First-principles data

r²SCAN+D3(BJ)-ATM predicts that Hg5Se4Te [R3m] (-2.4% uniaxial strain along [0001]) has a theoretical Eg of 0.00 eV.
r2SCAN meta-GGA predicts that ordered CuGa0.5Al0.5O2 [P-3m1, #164] has a 3d orbital population per Cu atom (occupied states) of 9.6, a normalized first moment of the occupied Cu 3d projected density of states about the VBM of -1.63 eV, a 4s orbital population per Ga atom (occupied states) of 0.5, a normalized first moment of the occupied Ga 4s projected density of states about the VBM of -7.74 eV, a 4p orbital population per Ga atom (occupied states) of 0.7 and a normalized first moment of the occupied Ga 4p projected density of states about the VBM of -5.73 eV.
derived from a search for surface states (r²SCAN) predicts that orthorhombic MgSiN2 [Pna2_1, #33] has a semilocal Eg(surface)/Eg(bulk) of 57 %.
r2SCAN meta-GGA predicts that Ba4Ca5 [I4/mmm, #139] has an energy above the convex hull of 45 meV per atom, an atomisation energy per atom of 2.02 eV per atom and a crystal density of 2.64 g/cc.
r²SCAN shifted to the HSE06 gap predicts that Cs2ThU3O12 [R-3m, #166] has a long-wavelength index of refraction of 1.94, an ε∞ of 3.75, an optical constant n at 589 nm of 1.99, a double refraction at long wavelengths of 0.002, a birefringence (λ = 589 nm) of 0.010 and a V-number of 23.
the Bethe-Salpeter equation (on r²SCAN's bands) predicts that Sr2AlVO6 [Fm-3m, #225] has a S1 exciton binding energy (BSE) of 0.747 eV, an energy difference ΔE between the first non-dark singlet state and the lowest singlet state of 693 meV and a ΔEST of 199.3 meV.
r2SCAN meta-GGA predicts that TaCu5 [P4/mmm, #123] has a density of states at the Fermi level with spin-orbit coupling of 0.51 per eV per atom and an E_coh with spin-orbit coupling of 4.43 eV per atom.
r²SCAN+rVV10 gives a monoclinic Nb6C5(11-1)/tetragonal AlInAs2(100) [zincblende (110)] stack (remark: this method failed a lab check: work of separation) an ideal work of separation of 1.99 J/m2.
MACE-MPA-0+D3(BJ) (machine-learned potential) predicts that In3AsS3 [Cm, #8] has a lowest zone-center optical phonon frequency (negative if imaginary) of 35.20 cm⁻¹.
r²SCAN with HSE06 band edges predicts that an O vacancy in orthorhombic Al2Mo3O12 (Wyckoff position 8d at (0.24, 0.18, 0.49), chemical potential limit that minimizes the defect formation energy) has a defect formation energy ΔHD,q (q = +2, EF = EV) of -3.58 eV, a defect formation energy ΔHD,q (q = +1, EF = EV) of -0.90 eV and a defect formation energy ΔHD,q (q = 0, EF = EV) of 3.41 eV.
r2SCAN meta-GGA predicts that TbBS3 [Pna2_1, #33] has an electron effective mass along a of 1.9 m_0, a me*[010] of 2.1 m_0 and a me* along c of 2.9 m_0.
BEEF-vdW gives In2TiFCl4 [P4/mmm, #123] a net spin moment of 0.12 μ_B/atom.
HSE06 hybrid DFT predicts that Rb4NaCe3Te8 [R-3m, #166] has a theoretical Eg of 0.00 eV.
r2SCAN meta-GGA gives Ca2LaCu2Zn2Si4 [Immm, #71] a Ca-site Vzz of -0.81 ×10²¹ V/m², a ηQ(Ca) of 0.50, a magnitude of CQ(Ca) of 0.804 MHz, a highest zero-field quadrupole resonance frequency of the Ca nuclei of 0.168 MHz, a La-site Vzz of 5.54 ×10²¹ V/m² and a ηQ(La) of 0.63.
r²SCAN+rVV10 with HSE06 band edges gives a Te antisite on the Cd site in ordered Mg0.2Cd0.8Te [R3m, #160] (3a position with (x, y, z) = (0, 0, 0.4)) (remark: further charges may be stable) a number of unpaired electrons per defect of charge +2 of 0.00, a number of unpaired electrons per defect of charge +1 of 1, a number of unpaired electrons per defect of charge 0 of 0.00 and a number of unpaired electrons per defect of charge -2 of 0.00.
Measurements on KSb (P21/c) find a = 7.156, b = 6.917, c = 13.355 Å (diffraction, on the paper's own axes). DFT (PBEsol) predicts that KSb [P2_1/c, #14] has a lattice constant a of 7.133 Å, a b of 6.948 Å, a c-axis length of 13.306 Å and a lattice angle β of 114.97 degrees.
HSE06 hybrid DFT gives the (10-10) surface of Ba2Mg12Sn7 [P-3, #147] (Mg-terminated, with Sn and Ba beneath, from the bulk band edges) a valence band maximum below the vacuum level of 3.09 eV.
r2SCAN meta-GGA predicts that LaNiPdSb2 [P4/nmm] has a mean net atomic charge of La from Bader analysis of 1.58 e, a mean net atomic charge of Ni from Bader analysis of -0.43 e, a mean net atomic charge of Pd from Bader analysis of -0.62 e and a mean net atomic charge of Sb from Bader analysis of -0.27 e.
r²SCAN+rVV10 gives Na17Nd11Bi8O36 [Cm, #8] a formation energy from the elements of -2.32 eV per atom.
r2SCAN meta-GGA predicts that AgBi2S3Cl [P21/m] has an energy offset between the first and second valence bands of 0.00 eV.
GFN1-xTB (tight binding) gives ordered W0.25Mo0.75Se2 [P-6m2, #187] (under uniaxial strain of +1.5% in the [11-20] direction, other dimensions fixed) (remark: doubtful: it relaxed to a cell whose proportions differ from the given one's by over 8%; without LO-TO splitting) a highest Γ-point phonon frequency of 298 cm⁻¹.
HSE06 hybrid DFT predicts that Li2YbVF8 [I-4, #82] has a largest unsigned sphere-projected magnetic moment among vanadium sites of 1.63 μ_B and a largest unsigned sphere-projected magnetic moment among ytterbium sites of 0.99 μ_B.
r²SCAN+rVV10 with HSE06 band edges gives the monoclinic ZrSe3(001)/cubic Bi2Sn2O7(110) heterointerface a VBO (ZrSe3 − Bi2Sn2O7) of 0.917 eV and a CBO (ZrSe3 − Bi2Sn2O7) of -1.65 eV.
r²SCAN+rVV10 predicts that BaTiS3 [P21/m] has a C46 of -5.1 GPa.